Antimony has a first ionization potential of 8.61 eV. The measured first ionization potential of lead is 7.42 eV. Chromium has a first ionization potential of 6.77 eV. For erbium, the first ionization potential is 6.11 eV.